Simulation summary

ZrRu2Zn in Fm-3m was studied in r²SCAN+rVV10, where its total magnetic moment per atom equals 0.00 μ_B/atom. Rb<sub>2</sub>PdBr<sub>4</sub> in Cmce was studied in r²SCAN+rVV10, where its total magnetic moment per atom equals 0.00 μ_B/atom. 1T-PtSe<sub>2</sub> in P-3m1 was studied in r²SCAN+D4, where its total magnetic moment per atom equals 0.00 μ_B/atom. Within r²SCAN, Bi3O4Cl in C2/c is found to have a total magnetic moment per atom of 0.00 μ_B/atom. Within r²SCAN, Ti<sub>5</sub>Ru<sub>7</sub>Sb<sub>3</sub> in R3m (remark: the magnetic order is undecided) is found to have a total magnetic moment per atom of 0.04 μ_B/atom. LiMn<sub>2</sub>F<sub>6</sub> in P4<sub>2</sub>/mnm was studied in GGA-PBE, where its total magnetic moment per atom equals 1.00 μ_B/atom. Re<sub>2</sub>Os<sub>2</sub>Pt in R-3m was studied in r²SCAN, where its total magnetic moment per atom equals 0.00 μ_B/atom. Within r²SCAN+rVV10, Bi3IBr in C2/m is found to have a total magnetic moment per atom of 0.00 μ_B/atom. Within r²SCAN, BaCu2Zn3 in P6/mmm is found to have a total magnetic moment per atom of 0.00 μ_B/atom. Within r²SCAN+rVV10, Ba<sub>2</sub>CaI<sub>6</sub> in Immm is found to have a total magnetic moment per atom of 0.00 μ_B/atom. Na2TiMoO6 in P-1 was studied in HSE, where its total magnetic moment per atom equals 0.00 μ_B/atom. Mn<sub>2</sub>CoGa in Imm2 was studied in r²SCAN, where its total magnetic moment per atom equals 0.00 μ_B/atom. Measurements on Mn2CoGa (F-43m) find a saturation moment per atom of 0.5125 μB (polycrystal, 5 K, SQUID VSM magnetisation). AgPb<sub>2</sub>BiSe<sub>4</sub> in Cmmm was studied in r²SCAN+rVV10, where its total magnetic moment per atom equals 0.00 μ_B/atom. RbCuCl<sub>2</sub> in C2/m was studied in r²SCAN+rVV10, where its total magnetic moment per atom equals 0.00 μ_B/atom. Within r²SCAN, CeRhSn in P-62m (remark: the magnetic order is undecided) is found to have a total magnetic moment per atom of 0.00 μ_B/atom. BaTeI in C2/m was studied in r²SCAN, where its total magnetic moment per atom equals 0.00 μ_B/atom. Within r²SCAN, Na<sub>6</sub>O(O<sub>2</sub>)<sub>2</sub> in R3m is found to have a total magnetic moment per atom of 0.00 μ_B/atom. Ni5Mn2O8 in Immm was studied in r²SCAN+U, where its total magnetic moment per atom equals 0.40 μ_B/atom. Within r²SCAN, Rh<sub>2</sub>BH in P6<sub>3</sub>/mmc is found to have a total magnetic moment per atom of 0.00 μ_B/atom. Within r²SCAN, kyanite-type Al2GeO5 in P-1 is found to have a total magnetic moment per atom of 0.00 μ_B/atom. Within r²SCAN+U, K<sub>2</sub>CuNiF<sub>6</sub> in I4/mmm is found to have a total magnetic moment per atom of 0.00 μ_B/atom. LiMgGa<sub>2</sub> in I4/mmm was studied in r²SCAN, where its total magnetic moment per atom equals 0.00 μ_B/atom. Within r²SCAN+rVV10, Li<sub>2</sub>Y<sub>2</sub>S<sub>3</sub> in R-3m is found to have a total magnetic moment per atom of 0.00 μ_B/atom. Within r²SCAN, ZrTiGeH in I4/mmm is found to have a total magnetic moment per atom of 0.00 μ_B/atom.